Computed values

At the DFT (r2SCAN) level, LaMoPO (P4/nmm) shows a ⟨V_Bader⟩(La) of 19.2 Å3, a ⟨V_Bader⟩(Mo) of 16.7 Å3, a ⟨V_Bader⟩(P) of 23.4 Å3 and a ⟨V_Bader⟩(O) of 12.7 Å3.
According to hybrid DFT (HSE06), CsBrF6 (R-3m) (ε_biax = +0.75% in the (11-20) plane) has an atomic volume of 20.5 Å3/atom. Experimentally, unstrained CsBrF6 (R-3) has a volume of 17.48 Å³/atom (diffraction).
At the r2SCAN with HSE06 band edges level, a P self-interstitial (P_i) in chalcopyrite CdGeP2 (I-42d) (at the allowed chemical potentials that minimize its formation energy) shows a formation energy at the VBM for charge state +3 of 2.35 eV, a formation energy at the VBM for charge state +1 of 1.88 eV, a formation energy at the VBM for charge state 0 of 2.70 eV and a formation energy at the VBM for charge state -1 of 3.83 eV.
According to DFT (r2SCAN), intermetallic YNiIn5 (P4/mmm) has a wavelength at the reflectance minimum of 740 nm and a reflectance at the dip of 60 %.
According to r2SCAN + SOC, the potassium zinc arsenide K4ZnAs2 (R-3m) (remark: The undoped crystal's own electrons and holes change the coefficient by 10 μV/K or more up to 10¹⁸ per cm³ at 900 K, and the second set's often at heavier doping and lower temperature too. Those values hang on the gap, and on giving electrons and holes the same relaxation time. r2SCAN usually makes a gap too narrow. HSE06 gives these bands a gap of 1.41 eV) has a thermopower S (undoped, T = 900 K) of -584 μV K⁻¹.
At the DFT (r2SCAN) level, Ba2SiN2 (Cmce) shows a u_rms(N) along a at 298 K of 0.140 Å, an rms vibrational amplitude of N in the b direction at 298 K of 0.093 Å and an rms displacement of N along c at 298 K of 0.117 Å.
According to r2SCAN+rVV10, La4GaTe3 (P2/c) has a magnetization M of 0.00 μ_B/atom.
According to DFT (r2SCAN), intermetallic SrAg4Ga2 (P4_2/mnm) has a silver 4d occupation number per atom of 9.8, a barycentre of the filled part of the Ag 4d band referenced to the Fermi energy of -5.07 eV, a gallium 4s occupation number per atom of 1.5, a barycentre of the filled part of the Ga 4s band referenced to the Fermi energy of -6.46 eV, a gallium 4p occupation number per atom of 2.7 and a barycentre of the filled part of the Ga 4p band referenced to the Fermi energy of -2.51 eV.
According to PET-OMAD-S (machine-learned potential), H-LaBO3 has an atomic volume of 13.2 Å3/atom. When it is measured, the volume is 12.86 Å³/atom (diffraction).
At the r2SCAN+U shifted to the HSE06 gap level, K2Mn(SO4)F3 (P2_1/c) shows a long-wavelength index of refraction of 1.54, an electronic contribution to the dielectric constant of 2.37, a refractive index at 589 nm of 1.56, a static electronic birefringence of 0.063, a birefringence at a wavelength of 589 nm of 0.075 and an Abbe no. of 44.
According to DFT-PBEsol, Cd3Sn3S4Se2 (C2/m) (on the lattice of Pb3Sn3S4Se2) has an average nearest-neighbor distance ⟨d_NN⟩ of 2.695 Å and a ⟨d⟩ from the Cd site to its 6 NNs of 2.884 Å.
At the DFT (r2SCAN) level, the lithium iron silicide LiFeSi2 (Fm-3m) shows a ρ of 4.62 g/cm^3, an E_compound − E_competing phases of 194 meV per atom, a cohesive energy (E_coh) of 3.98 eV per atom and a DOS(E_F) of 0.35 per eV per atom.